Simulation summary

Formula	Space group	Case	Functional	Remark	Result	measured
trigonal Ag2RbFrTe2	P-3m1	-	PET-MAD-S 1.6+D3(BJ) (machine-learned potential)	-	frequency of the lowest Γ-point optical mode (negative values denote imaginary frequencies) 34.11 cm^-1	-
monoclinic copper aluminum telluride	Pm	-	r2SCAN+SOC	The undoped crystal's own electrons and holes change the coefficient by 10 μV/K or more up to 10¹⁸ per cm³ at 900 K, and the second set's often at heavier doping and lower temperature too. Those values hang on the gap, and on giving electrons and holes the same relaxation time. r2SCAN usually makes a gap too narrow. HSE06 gives these bands a gap of 1.30 eV	undoped thermopower at 600 K with ∇T along the direction of best electrical conduction 209 μV/K; undoped thermopower at 900 K with ∇T along the direction of best electrical conduction 68 μV/K; thermopower S at 600 K (undoped, direction of second-highest electrical conductivity) -466 μV/K; thermopower S at 900 K (undoped, direction of second-highest electrical conductivity) -318 μV/K; intrinsic Seebeck coefficient along the least conductive principal axis at 600 K -182 μV/K; intrinsic Seebeck coefficient along the least conductive principal axis at 900 K -167 μV/K	-
rhombohedral YbNaS2	R-3m	-	HSE06	in its own antiferromagnetic order	total magnetic moment per atom 0.00 μB per atom	saturation moment per atom 0.4 μB (in a saturating field, in the basal plane, high-field magnetization)
triclinic In3AsSe6	P-1	Sn_As defect	r2SCAN+rVV10 with HSE06 band edges	-	no. of unpaired electrons for defect charge +1 0.00; no. of unpaired electrons for defect charge 0 1; no. of unpaired electrons for defect charge -1 0.00	-
monoclinic lithium dititanate	C2/m	-	r2SCAN	-	EFG V_zz (Li) -0.136 ×10²¹ V/m²; Li quadrupolar asymmetry parameter η_Q 0.91; absolute value of the nuclear quadrupole coupling constant of lithium 0.131 MHz; Li NQR frequency ν_NQR (highest line) 0.074 MHz; EFG V_zz (Ti) -2.83 ×10²¹ V/m²; Ti quadrupolar asymmetry parameter η_Q 0.98	-
tetragonal GaTiZr4	P4/mmm	-	PET-OMat-S (machine-learned potential)	-	frequency of the lowest Γ-point optical mode (negative values denote imaginary frequencies) 62.38 cm^-1	-
tetragonal BaNa2SiS4	I-42m	-	r2SCAN+rVV10	-	cell volume per atom 24.2 Å³ per atom	-
barite-type barium selenate	-	conduction electrons	r2SCAN+SOC	-	Seebeck coefficient α for a doping density of 1e+18/cm³ at 300 K -419 μV/K; Seebeck coefficient α for a doping density of 1e+19/cm³ at 300 K -227 μV/K; Seebeck coefficient α for a doping density of 1e+20/cm³ at 300 K -76 μV/K	-
monoclinic Al6NaRb2F21	C2	V_F defect, Wyckoff 4c, x = 0.14, y = 0.72, z = 0.12, in the chemical potential limit that most favors the defect	r2SCAN with HSE06 band edges	By its imaginary polar vibration the perfect crystal would distort at 0 K, and these numbers are for the undistorted form	energy of formation for net charge +1 with the electron chemical potential at the VBM -5.45 eV; energy of formation for net charge 0 with the electron chemical potential at the VBM 1.83 eV; energy of formation for net charge -1 with the electron chemical potential at the VBM 10.22 eV	-
KIrSe2	R-3m	-	r2SCAN+rVV10	-	total magnetic moment per atom 0.00 μB per atom	-
Ga2CS	I-42d	-	PET-OMAD-S (machine-learned potential)	-	cell volume per atom 15.6 Å³ per atom	-
orthorhombic Ag2GeS3	Cmc2_1	(110) slab, GeS2-terminated, with Ag beneath	r2SCAN	-	direction-averaged surface stress (tensile positive) -0.1 N/m	-